First-principles data

[r²SCAN] AsF4Li (space group C2): volume = 16 Å³ per atom
[PBEsol] WC-type molybdenum phosphide, biaxial ε∥ = +3%, (10-10) plane: lowest optical phonon at the zone centre (negative if imaginary) = 374.5 cm⁻¹, electron-phonon coupling constant λ = 0.308, electrons' mean free path at 300 K = 9.151 nm
[PBEsol] Pb3GeSe4 (space group Pm-3m), on the lattice of Ba3GeSe4: shear modulus (Hill average) = 20.18 GPa, Young's modulus (Hill average) = 45.87 GPa, elastic constant C11 = 51.19 GPa, elastic constant C12 = 5.95 GPa, elastic constant C44 = 18.70 GPa
[a thermal average over PBEsol's bands (fitted to HSE06's, with spin-orbit coupling)] A-lanthanum oxide, carriers: both: holes' conductivity mass on HSE06's bands = 2.450 mₑ
[r²SCAN] thorium hafnium antimonide ThHfSb (space group I4/mmm): formation energy = -0.7 eV per atom
[EAM (force field)] FePd3Cu3Al (space group P-4m2): lowest optical phonon at the zone centre (negative if imaginary) = 98.73 cm⁻¹
[r²SCAN] copper iron fluoride CuFeF6 (space group P21/c): density = 4.08 g/cm³, energy above competing phases = 8 meV/atom, cohesive energy = 3.87 eV/atom
[GLLB-SC] GaAl3N4 (space group I-42m), -3% biaxial strain in the (100) plane: electron effective mass = 0.34 electron masses
[PBE with spin-orbit coupling] K-Sr-Bi compound KSrBi (space group P63/mmc): inversion energy by PBE (negative if inverted) = -0.34 eV
[r2SCAN0] CO6Si2 (space group C2): calculated band gap = 8.2 eV
[GFN1-xTB (tight binding)] indium nitride, biaxial ε∥ = +2.4%, (0001) plane: volume = 18 Å³ per atom; vs experiment: unstrained InN (P63mc): volume = 15.39 Å³/atom (diffraction)
[PBEsol+D3(BJ)] Sr-Zn compound SrZn5 (space group P6/mmm): volume = 17 Å³ per atom; vs experiment: SrZn5 (Pnma): volume = 19.59 Å³/atom (diffraction)
[r²SCAN] GeMn3N (space group I4/mcm): volume = 13 Å³ per atom
[r2SCAN+U] potassium cobalt oxide K2Co2O5 (space group C2/c): volume = 16 Å³ per atom
[PBEsol] Ag-Cu-In compound AgCuIn3 (space group P3m1): volume = 21 Å³ per atom
[r²SCAN] lutetium carbodiimide (space group R-3c): volume = 15 Å³ per atom; vs experiment: volume = 15.13 Å³/atom (293 K, diffraction)
[r²SCAN] ClCsO2 (space group Cmcm): electronic permittivity = 2.60
[PBEsol+DMFT at 600 K] FFeH2O2 (space group C2), double counting: following, kelvin: 600: magnetic ions' share of the states at the poorer edge of the gap by DMFT, taken as 0 if there is no gap or a wide band sets it = 42 %
[LDA] GaInSeTe (space group R3m), sheet, number of layers: 1: cleavage energy = 0.2 J/m²
[r²SCAN] Cu3Au-type MnPd3: density = 10.46 g/cm³, energy above competing phases = 0 meV/atom, cohesive energy = 4.24 eV/atom, states at Fermi level = 0.80 per eV per atom
[vdW-DF-cx] zinc-blende InP (space group F-43m): volume = 26 Å³ per atom; vs experiment: volume = 25.41 Å³/atom (diffraction)
[PBEsol] CuAu-ordered GaP0.5As0.5 (space group P-4m2) (remark: without LO-TO splitting): highest zone-center phonon = 343 cm⁻¹
[SevenNet-0+D3(BJ) (machine-learned potential)] BiSbTe3 (space group R3m), sheet, 3 layers: cleavage energy = 0.4 J/m²
[VASP (PBEsol with hybrid band edges)] tantalum-doped WS2 with a dopant concentration of 10^19 cm⁻³, grown at 525 °C with anion share 0.6 and a hydrogen partial pressure of 10^0 bar (remark: hydrogen from H2 or its compound with the anion, whichever gives it the lower chemical potential): log10 of the holes per cm³ = 17.64, acceptor level = 0.203 eV, log10 of the compensating charge per cm³ = 12.9, supersaturation = -0.430 eV